Computed values

Q: What does r2SCAN and r2SCAN+rVV10 give for C6H12N6O10Zn in #2?
A: The electronic contribution to the dielectric constant is 2.75, the ionic part of the relative permittivity is 2.28, the index of refraction (n) is 1.66, the birefringence magnitude is 0.270, the sub-gap reflectivity R is 0.061 and the electronic polarisability is 27.8 Å³ per formula unit.

Q: What does r²SCAN give for HfZrSi2O8 in #119 (at T = 600 K)?
A: The phonon thermal conductivity (κph) is 8.2 W/m-K, the isotopically pure lattice thermal conductivity is 8.3 W/m-K, the lattice contribution to the thermal conductivity with 100 nm grains is 6.0 W/m-K, the lattice thermal diffusivity is 2.5 mm²/s, the constant-volume heat capacity is 3.34 MJ/(m³ K) and the heat-capacity-weighted anharmonic phonon linewidth as a percentage of frequency is 2.1.

Task: estimate the r²SCAN result for NiCu5Au6 in #71.
Answer: R at λ = 450 nm 54 %, R at λ = 550 nm 65 %, R at λ = 633 nm 70 % and R at λ = 650 nm 72 %

Task: estimate the r²SCAN result for Ba2ZrO3 in #71.
Answer: average volume of barium atoms by Bader partitioning 25.2 Å3, average volume of zirconium atoms by Bader partitioning 18.8 Å3 and average volume of oxygen atoms by Bader partitioning 15.3 Å3

Task: estimate the GGA-PBEsol result for HfTa2Nb3C6 in P4/mmm.
Answer: intrinsic resistivity at 300 K 20 micro-ohm cm

Task: estimate the r2SCAN+rVV10 result for LaInSe2 in #166.
Answer: energy above the hull (EAH) 106 meV per atom, atomisation energy per atom 4.60 eV/atom and crystal density 5.47 g/cm³

Task: estimate the r2SCAN+SOC result for Co3RuS8 in #148.
Answer: orbital moment of Co for c-axis magnetisation 0.028 Bohr magnetons, orbital moment of Ru for c-axis magnetisation 0.001 Bohr magnetons and mL(Co) with spins along the a direction 0.030 Bohr magnetons

Task: estimate the PBEsol, for the best-conducting or the mean polarisation result for Sr5Sn3 in #140 (wavelength: 633, thickness: 10) (remark: above a zero of ε1 at 0.27 eV that is too damped to count).
Answer: ħω_p of the lowest plasmon (most conductive polarisation or polarisation average) 10.38 eV

Q: What does r2SCAN+rVV10 shifted to the HSE06 gap give for ZrGeF6 in #67?
A: The static index of refraction (electronic only) is 1.68, the electronic contribution to the dielectric constant is 2.81, the refractive index n (λ = 589 nm) is 1.70, the long-wavelength birefringence is 0.048, the birefringence Δn at 589 nm is 0.050 and the Abbe no. is 45.

Task: estimate the r2SCAN+U and HSE06 result for Ca3Mn2O6 in I4/mmm.
Answer: frequency of the strongest IR mode 643 cm-1, highest infrared intensity among the vibrational modes 4657 km/mol, total integrated IR intensity 10830 km/mol and largest ωLO among the polar modes 822 cm-1

Task: estimate the r²SCAN result for Mn2Si in I4/mmm.
Answer: 400–700 nm absorption cross section per volume of a sphere in water in the small-particle limit 11 μm²/μm³ and 700–1350 nm absorption cross section per volume of a sphere in water in the small-particle limit 3.3 μm²/μm³

Q: What does r2SCAN with HSE06 band edges give for In on Cd's site in Na6CdCl8 in Fm-3m (remark: further charges may be stable)?
A: The (1+/1-) thermodynamic transition level above the valence band edge is 3.80 eV and the (1+/1-) thermodynamic transition level below the conduction band edge is 1.80 eV.

Q: What does the study of a defect (r2SCAN, against HSE06's band edges) give for interstitial H in stannite Cu2ZnSiTe4?
A: The defect formation energy for a midgap Fermi level, minimized over the allowed atomic chemical potentials is 1.62 eV.

Task: estimate the r²SCAN result for CaPd5Ge2 in #71.
Answer: unscreened Drude ħω_p 4.29 eV, smallest principal value of unscreened ħω_p 3.15 eV, lowest bulk plasmon energy 13.60 eV, plasmonic quality factor −ε1/ε2 at 633 nm 0.26, solar absorptance of an opaque sample 38 % and VLT (10 nm film) 25 %

Q: What does r²SCAN give for Ag2CuInS4 in #82 (at T = 300 K) (remark: metallic, and in good metals electrons carry most of the heat; the lattice part leaves out scattering by electrons, so may be too high)?
A: The phonon thermal conductivity along the a axis is 2.9 W/m-K, the κ_lat (b axis) is 2.9 W/m-K and the phonon thermal conductivity parallel to c is 2.6 W/m-K.

Q: What does r²SCAN give for scandium tellurite in #176?
A: The me* in the ab plane is 3.3 m0 and the electron effective mass me* along the c direction is 1.5 m0.

Task: estimate the GGA-PBEsol result for WRu3CoSi5 in #99 ((001) plane strained biaxially by -2.4%).
Answer: atomic volume 12 Å³ per atom

Q: What does HSE give for Rb2AgP in #63?
A: The formation energy per atom is -0.3 eV/atom.

Task: estimate the r2SCAN+rVV10 with HSE06 band edges result for a vacant Na site in Na14Mg2Te9 in #147 (Wyck. 2c, x/a = 0, y/b = 0, z/c = 0.25) (remark: further charges may be stable).
Answer: emission linewidth at room temperature for electron capture by the 0 charge state 0.39 eV

Q: What does r²SCAN give for TiAlB4 in #71?
A: The crystal density is 3.85 g/cm³, the atomisation energy per atom is 6.04 eV/atom and the DOS at the Fermi level is 0.20 per eV per atom.

Q: What does HSE give for tellurium trioxide in #63?
A: The calculated direct band gap is 2.76 eV and the calculated Eg (with SOC) is 2.76 eV.
In the lab, TeO3 (VF3-type rhombohedral (phase I, beta-TeO3), R-3c) shows a band gap of 3.25 eV (powder).

Task: estimate the r2SCAN+rVV10 result for C10H18CaCl2N2O4 in #14.
Answer: C44 8.8 GPa, C55 6.2 GPa, C66 5.3 GPa, C15 0.3 GPa, C25 -1.8 GPa and C35 1.6 GPa

Task: estimate the r2SCAN+D3(BJ) result for a two-dimensional crystal of MgSc2Br6 in #12 (1-layer).
Answer: cleaving energy 0.2 J/m2

Task: estimate the rVV10 result for GeBi2Te4 in #166 (ε = -3.6% along [11-20], all other strain components zero) (remark: doubtful).
Answer: electron band mass 0.12 m0